r2SCAN run on Ni5Pt2 intermetallic [C2/m], (001) slab, Ni-terminated, with Ni and Pt beneath finished: surface energy = 2.4 J/m2
r²SCAN with HSE06 band edges run on strontium nickel fluoride SrNiF6 [R-3m], Ni-site vacancy, in the growth that favours it most (remark: further charges may be stable) finished: formation energy with Fermi level in mid gap = 6.20 eV
HSE06 with spin–orbit coupling run on cadmium beryllium telluride Cd3BeTe4 [P-43m], electrons finished: highest power factor over relaxation time (with a coefficient of at least 100 microvolt per K, 600 K) = 3.9 ×10¹⁰ W/(m K² s), highest power factor over relaxation time (with a coefficient of at least 100 microvolt per K, 900 K) = 8.0 ×10¹⁰ W/(m K² s)
r2SCAN run on lanthanum ruthenium palladium germanide La2RuPd3Ge4 [P-4m2] finished: states at the Fermi level per eV per atom of its element (La 5d) = 0.59, states at the Fermi level per eV per atom of its element (La 4f) = 0.064, states at the Fermi level per eV per atom of its element (Ru 4d) = 0.72, states at the Fermi level per eV per atom of its element (Pd 4d) = 0.19, states at the Fermi level per eV per atom of its element (Ge 4s) = 0.042, states at the Fermi level per eV per atom of its element (Ge 4p) = 0.29
r2SCAN run on lanthanum rhodium copper phosphide La2Rh3CuP4 [P-4m2] finished: field gradient Vzz (La) = 1.87 ×10²¹ V/m², field gradient's asymmetry (La) = 0.41, quadrupole coupling size (La) = 9.30 MHz, highest NQR line (La) = 1.96 MHz, field gradient Vzz (Cu) = 0.72 ×10²¹ V/m², field gradient's asymmetry (Cu) = 0.00
r2SCAN run on ScRuPtAl intermetallic [Pmmm] (remark: metallic, and in good metals electrons carry most of the heat) finished: bulk over shear modulus = 2.04, longitudinal sound speed = 5.49 km/s, transverse sound speed = 2.99 km/s, mean sound speed = 3.33 km/s, Debye temperature = 401 K, minimum lattice thermal conductivity = 1.0 W/(m K)
revPBE run on rock-salt AgBr [Fm-3m] finished: isotropic shear modulus = 6.69 GPa, isotropic Young's modulus = 18.7 GPa, isotropic Poisson's ratio = 0.398, elastic constant C11 = 37.8 GPa, elastic constant C12 = 26.7 GPa, elastic constant C13 = 26.7 GPa; vs measured: shear modulus 8.7 GPa (isotropic-solid value), Young's modulus 24.7 GPa, Poisson's ratio 0.401 (isotropic-solid value), C11 56.2 GPa (rock salt, single crystal), C12 33 GPa (single crystal, 293 K, ultrasonic)
r²SCAN+U+rVV10 run on rubidium lithium titanium chloride Rb2LiTiCl6 [C2/m] finished: largest spin moment within a sphere = 0.82 μB
r²SCAN's bands fitted to HSE06's (with spin-orbit coupling) run on bismuth rhodium sulfide BiRh3S6 [P-31c], temperature: 900, bands: hse06, carriers: holes, doping: 19 finished: band gap of the bands used, in HSE06 with spin-orbit coupling = 0.73 eV
r²SCAN+U run on Ra2CoB6O12 [R-3] finished: mean Bader charge (Ra) = 1.71 e, mean Bader charge (Co) = 1.48 e, mean Bader charge (B) = 2.41 e, mean Bader charge (O) = -1.61 e
r2SCAN run on indium vanadium oxide InVO2 [R-3m], +4.5% shear strain between [0001] and [1-100] finished: net magnetic moment = 0.5 μB/atom
r²SCAN+rVV10 run on GeSb2Te4 [R3m] finished: bulk over shear modulus = 1.76, longitudinal sound speed = 3.00 km/s, transverse sound speed = 1.70 km/s, mean sound speed = 1.89 km/s, Debye temperature = 179 K, minimum lattice thermal conductivity = 0.36 W/(m K); vs measured: GeSb2Te4 (trigonal layered septuple-layer structure with Ge/Sb site disorder, R-3m): Debye temperature 164 K (single crystal, calorimetric, low-temperature heat capacity fit)
r²SCAN+U run on zinc gallium vanadium oxide Zn2GaV3O8 [R-3], at 300 K finished: median free path (heat carriers) = 180 nm, median speed (heat carriers) = 3.7 km/s, median lifetime (heat carriers) = 40 ps
r2SCAN run on Th2CH [P3m1] finished: field gradient Vzz (C) = -0.26 ×10²¹ V/m², field gradient's asymmetry (C) = 0.00, field gradient Vzz (H) = 0.01 ×10²¹ V/m²
r2SCAN run on Li2MgGeO4 [Pc], (010) slab finished: surface energy = 1.1 J/m2
r²SCAN+rVV10 run on Ir (001) on top of orthorhombic perovskite-type NaTaO3 (010) finished: spacing = 2.49 Å
HSE06 run on C15H14O7 [P21] finished: calculated band gap = 4.4 eV
PET-OMat-S (machine-learned potential) run on KNa2Au3SbP [R3m], -0.8% biaxial strain in the (0001) plane finished: energy relative to the unstrained cell = 0.477 meV/atom, mean in-plane stress, positive in tension = -0.361 GPa
HSE06 with spin–orbit coupling run on potassium lithium beryllium fluoride KLiBeF4 [P63], electrons finished: highest power factor over relaxation time (300 K) = 3.4 ×10¹⁰ W/(m K² s), highest power factor over relaxation time (600 K) = 9.6 ×10¹⁰ W/(m K² s), highest power factor over relaxation time (900 K) = 17 ×10¹⁰ W/(m K² s)
r2SCAN run on La4CoZn3 intermetallic [P4/mmm] finished: site moments (Co) = 1.62 μB
r2SCAN run on Cu4AgSn [F-43m] finished: states at the Fermi level = 0.39 per eV per atom
r²SCAN+rVV10 run on strontium gallium phosphide Sr4GaP4 [P42/nmc] finished: states at the Fermi level per eV per atom of its element (Sr 4d) = 0.17, states at the Fermi level per eV per atom of its element (Ga 4s) = 0.001, states at the Fermi level per eV per atom of its element (Ga 4p) = 0.005, states at the Fermi level per eV per atom of its element (P 3p) = 1.07
r2SCAN run on LaMg3Pd2 intermetallic [P6/mmm] finished: resistivity times mean free path along worst axis = 22.1 ×10⁻¹⁶ Ω m²
r²SCAN+rVV10 with HSE06 band edges run on Ag3AsSe4 [Pmn21], interstitial Ag, in the growth that favours it most (remark: further charges may be stable) finished: formation energy with Fermi level in mid gap = 0.28 eV